DFT results

At the DFT (PBEsol) level, ordered Cs0.5Rb0.5H (space group P4/mmm, tetragonal) shows a longitudinal wave speed cL in a polycrystal of 2.631 km/s, a polycrystalline transverse sound velocity of 1.595 km/s and a Debye temperature (elastic) of 171.4 K.

At the DFT (PBEsol) level, α-alane (AlH3) (under biaxial strain of +1% in the (10-10) plane) shows a longitudinal wave speed cL in a polycrystal of 8.047 km/s, a polycrystalline transverse sound velocity of 5.551 km/s and a Debye temperature (elastic) of 898.4 K.

At the DFT (PBEsol) level, ordered Hf0.5Ti0.5N (space group P4/mmm, tetragonal) shows a longitudinal wave speed cL in a polycrystal of 7.269 km/s, a polycrystalline transverse sound velocity of 4.248 km/s and a Debye temperature (elastic) of 641.6 K.

At the PET-OMAD-S (machine-learned potential) level, face-centered cubic Au (external pressure of 4.5 GPa) shows a longitudinal wave speed cL in a polycrystal of 3.311 km/s, a polycrystalline transverse sound velocity of 1.074 km/s and a Debye temperature (elastic) of 143.0 K. Experiment gives Au (Fm-3m) at ambient pressure a longitudinal speed of sound of 3.24 km/s (polycrystal, 295 K), a transverse speed of sound of 1.2 km/s (polycrystal, 295 K) and a Debye temperature of 164 K (calorimetric, from T-cubed law below 20 K).

At the DFT (PBEsol) level, Be1 Hg3 S4 (space group P-43m, cubic) shows a longitudinal wave speed cL in a polycrystal of 3.763 km/s, a polycrystalline transverse sound velocity of 1.816 km/s and a Debye temperature (elastic) of 216.8 K.

According to PET-OMAD-S (machine-learned potential), Cu (space group Fm-3m, cubic) (external pressure of 6 GPa) has a longitudinal wave speed cL in a polycrystal of 5.215 km/s, a polycrystalline transverse sound velocity of 2.488 km/s and a Debye temperature (elastic) of 375.6 K. In experiments on Cu (3-layer polytype, Fm-3m) at ambient pressure, the Debye temperature is 315 K (calorimetric, Debye curve fitted where Cm = half of 3R). In experiments on Cu (Fm-3m) at ambient pressure, the longitudinal speed of sound is 4.6 km/s (plate (bulk) velocity). In experiments on Cu (fcc, Fm-3m) at ambient pressure, the transverse speed of sound is 2300 m/s.

According to PBE+D3, GaSb-I (remark: doubtful) has a longitudinal wave speed cL in a polycrystal of 3.918 km/s, a polycrystalline transverse sound velocity of 2.110 km/s and a Debye temperature (elastic) of 226.1 K. Experimentally, it has a longitudinal speed of sound of 4.26 km/s (298 K), a transverse speed of sound of 2.52 km/s and a Debye temperature of 266 K.

According to PET-OMAD-S (machine-learned potential), Zn1 Zr1 (space group Pm-3m, cubic) has a longitudinal wave speed cL in a polycrystal of 4.634 km/s, a polycrystalline transverse sound velocity of 2.168 km/s and a Debye temperature (elastic) of 278.2 K.